Task: estimate the r2SCAN0 result for In2Ga4Te5Se (space group Cm).
Answer: calculated band gap 2.35 eV

Task: estimate the r2SCAN+rVV10 with HSE06 band edges result for C(O) in alpha-stannous oxide (Δμ at the growth limit of lowest defect ΔHf) (remark: further charges may be stable).
Answer: ΔEf(q = -1) with the Fermi energy at the VBM 3.51 eV and ΔEf(q = -2) with the Fermi energy at the VBM 3.70 eV

Task: estimate the r²SCAN result for Cr3GaC2 (space group P6_3/mmc).
Answer: avg. Im ε_inter for λ from 800 to 2500 nm 36

Task: estimate the r2SCAN+rVV10 result for amorphous Sn23Ga8Zn5.5O63.5 (remark: a learned potential made the glass).
Answer: average Z*(Ga) 3.09 e, average Z*(O) -2.06 e, average Z*(Sn) 4.08 e and average Z*(Zn) 2.26 e

Task: estimate the r²SCAN result for delafossite AgAlO2 (space group R-3m) (-0.8% biaxial strain in the (0001) plane).
Answer: lattice strain perpendicular to the (0001) planes 0.211 %

Q: What does r²SCAN give for Mg2NiPd (space group P4/mmm)?
A: The calculated band gap is 0.00 eV.

Task: estimate the r²SCAN result for Sc2Rh4Ir2B (space group I4/mmm).
Answer: plasma energy 5.27 eV, RMS Fermi velocity 5.59 ×10⁵ m/s, bulk resistivity × electron mean free path 10.1 ×10⁻¹⁶ Ω m², ωp,min 5.13 eV, maximum plasma energy ħω_p 5.53 eV and ρλ product along the best axis 9.51 ×10⁻¹⁶ Ω m²

Q: What does r²SCAN give for Mn2IrAl (space group F-43m)?
A: The net magnetization is 2.00 Bohr magnetons per atom.

Task: estimate the r2SCAN+U result for CaBi4Cu3O12 (space group Im-3).
Answer: calculated Eg (with SOC) 0.00 eV

Task: estimate the r2SCAN+rVV10 result for titanium (0001) deposited on magnesium oxide (100), fit 2.
Answer: shortest interatomic distance across the interface 2.12 Å and interface dipole (ID) 3.24 eV

Q: What does PBEsol give for VMoSi4 (space group C2/m) (in the TaMoSi4 lattice)?
A: The electron-phonon mass enhancement parameter λ is 0.220 and the electronic mean free path at T = 300 K is 8.702 nm.

Q: What does r²SCAN give for K2HgSnSe4 (space group I-42m) (remark: signs depend on the cell's orientation)?
A: The NLO coefficient d14 is -17.0 pm/V.

Task: estimate the r2SCAN+U+rVV10 result for SrMn5Cl12 (space group C2/m).
Answer: spontaneous magnetization 0.13 T

Q: What does HSE06 give for Y6Pt2Te3S (space group C2/m)?
A: The calculated Eg (with SOC) is 0.00 eV.

Task: estimate the r²SCAN result for La2NSe (space group R-3m).
Answer: calculated band gap 0.00 eV

Q: What does r2SCAN+rVV10 give for CsAg2CuS2 (space group C2/m)?
A: The convex hull distance ΔE_hull is 30 meV atom⁻¹, the cohesive energy is 3.43 eV per atom and the crystal density is 4.66 g/cm^3.

Q: What does BEEF-vdW give for PdCu5 (space group P-62m)?
A: The mean atomic volume is 13.0 Å^3/atom.

Task: estimate the r2SCAN+rVV10 result for ditungsten carbide (010) deposited on SrCaGe (001).
Answer: shortest interatomic distance across the interface 2.55 Å and interface dipole (ID) 2.27 eV

Q: What does GW (G0W0 from r2SCAN) give for CaFe2O4-type calcium gallate?
A: The calculated band gap is 5.70 eV.

Task: estimate the r²SCAN result for Ba2AuGa4Al3 (space group P-4m2).
Answer: Ba 5p orbital occupancy per atom 5.9, mean energy of the filled barium 5p states measured from the Fermi level -13.41 eV, Au 5d orbital occupancy per atom 9.6, mean energy of the filled gold 5d states measured from the Fermi level -4.70 eV, Ga 4s orbital occupancy per atom 1.2 and mean energy of the filled gallium 4s states measured from the Fermi level -6.34 eV

Q: What does r2SCAN+U give for CuNiSnO4 (space group Imma)?
A: The Néel temperature is 51 K, the mean-field critical temperature is 92 K, the Curie–Weiss θ is -62 K, the magnon band width is 50 meV, the largest spin-wave velocity is 9.2 km/s and the lowest magnon velocity is 4.2 km/s.

Q: What does r2SCAN+rVV10 shifted to the HSE06 gap give for Cs2NaAsCl6 (space group Fm-3m)?
A: The refractive index in the long-wavelength limit is 1.90, the high-frequency relative permittivity is 3.60, the n(589 nm) is 1.96, the Abbe number (νd) is 19, the direct absorption edge (α = 1 μm⁻¹) is 4.14 eV and the calculated absorption onset relative to the band gap is 0.20 eV.

Q: What does r2SCAN+U give for chromium niobate (space group Pbcn)?
A: The calculated band gap is 2.18 eV.
In the lab, CrNbO4 (alloy, P42/mnm) shows a band gap of 2.39 eV (UV-vis diffuse reflectance).

Task: estimate the r²SCAN result for Ba3Pd2Cu2 (space group C2/m).
Answer: compression modulus 34 GPa